[r2SCAN+D3(BJ)] CH6N4O4 (P2_1/c, No. 14), pressure: 4 GPa: mean atomic volume = 7.6 Å³/atom [expt.: CH6N4O4 (P21/c) at ambient pressure: volume = 9.09 Å³/atom (296 K, diffraction)]
[DFT-r2SCAN] CaIr4In2Ge4 (I-42m, No. 121): mean atomic volume = 19.0 Å³/atom
[r2SCAN+rVV10] C16H12ClN3S (P-1): mean atomic volume = 10.4 Å³/atom
[DFT-r2SCAN] Zr2CuIn3 (Cm): mean atomic volume = 20.5 Å³/atom